We ran r²SCAN on alpha-rhombohedral B and found that its calculated density is 2.48 g/cm^3, its ΔE vs. competing phases is 0 meV per atom and its cohesive energy is 6.19 eV per atom. In the lab, B (R-105 (rhombohedral), R-3m) shows a density of 2.35 g/cm³ (single crystal). In the lab, B (phase not stated) shows a cohesive energy of 5.8 eV per atom (standard enthalpy of atomisation).

We ran r²SCAN on the 193Ir Mössbauer resonance in Ir1 Ta1 V2 (P4_2/mmc, #131) and found that its isomer shift at Ir nuclei with respect to a metallic Ir absorber is 2.01 mm/s.

We ran r²SCAN+rVV10 on a Pt3Sn(111)/Ta3N5(110) (pseudobrookite type) stack (remark: this method failed its lab check) and found that its interface separation energy is 1.61 J m⁻², its metal–substrate work of adhesion Wa (not exceeding 2σ_metal) is 1.61 J m⁻² and its contact angle θ is 93 °.

When electrons in the conduction band of Ga7 Ni3 (Im-3m, #229) is calculated with r²SCAN + SOC (remark: The undoped crystal's own electrons and holes change the coefficient by 10 μV/K or more up to 10²¹ per cm³ at 300 K, up to 10²¹ at 600 K and up to 10²¹ at 900 K, and the second set's often at heavier doping and lower temperature too. Those values hang on the overlap, and on giving electrons and holes the same relaxation time. HSE06 gives these bands no gap), the thermoelectric power (TEP) at 900 K with doping of 1e+18 per cubic centimetre is -10 μV/K, the thermoelectric power (TEP) at 900 K with doping of 1e+19 per cubic centimetre is -10 μV/K, the thermoelectric power (TEP) at 900 K with doping of 1e+20 per cubic centimetre is -10 μV/K and the thermoelectric power (TEP) at 900 K with doping of 1e+21 per cubic centimetre is -8 μV/K.

When Cl6 Cs1 Li2 Rh1 (R-3, #148) is calculated with r²SCAN (remark: doubtful), the average electron effective mass is 3.06 m0.

We ran r²SCAN on Ga1 Pt12 Zr3 (P4/mmm, #123) and found that its maximum ρλ over the transport axes is 41.1 ×10⁻¹⁶ Ω m².

When C28H22Cd3O20P4 (P-1, #2) is calculated with r²SCAN+rVV10, the formation energy is -0.7 eV per atom.

We ran r²SCAN+rVV10 on Na1 S2 Sb1(010) surface (C2/m, #12) and found that its surface energy is 0.3 J m⁻².

When amorphous 84HfO2–10.5La2O3–5.5SiO2 (mol%) is calculated with r²SCAN+rVV10 (remark: a learned potential made the glass), the electronic dielectric constant is 4.28 and the total static dielectric constant is 21.2.

We ran r²SCAN on Ge1 Mg1 Zn1 (F-43m, #216) and found that its lowest Γ-point phonon frequency excluding acoustic modes (imaginary reported as negative) is 175.9 cm^-1 and its electronic mean free path ℓ at room temperature is 16.03 nm.

When Au1 F6 Lu1 (R-3, #148) (constrained to the YAuF6 lattice) is calculated with r²SCAN (remark: doubtful: it relaxed to a cell whose proportions differ from the given one's by over 8%), the lowest Γ-point phonon frequency excluding acoustic modes (imaginary reported as negative) is -237.4 cm^-1.

When Ga_Ge[0] in Ga1 Ge1 Se1 (R-3m, #166) (24-atom supercell, elemental reference states) is calculated with rVV10, the defect formation energy is 0.4 eV.

When kesterite Cu2MgSnSe4 is calculated with HSE06 + SOC, the intrinsic Seebeck coefficient at 600 K is -534 μV/K and the intrinsic Seebeck coefficient at 900 K is -336 μV/K.

We ran r²SCAN + SOC on Cr1 Fe2 Ni2 (P-1, #2) and found that its magnetic polarization J (spin only) is 0.72 T.

We ran r²SCAN+U on Ca1 Mg30 O32 V1 (P4/mmm, #123) (at 600 kelvin) and found that its median mean free path of heat carriers is 73 nm, its median velocity of the phonons responsible for heat conduction is 6.1 km/s and its median lifetime of the phonons responsible for heat conduction is 12 ps.

We ran HSE06 on TiIrGe (P-62m) and found that its isotropic aggregate VS is 2.949 km/s and its elastic-constant Debye temperature TD is 397.3 K. As measured, TiIrGe (Pnma) has a Debye temperature of 399 K (polycrystal, calorimetric, T^3 term of low-temperature specific heat).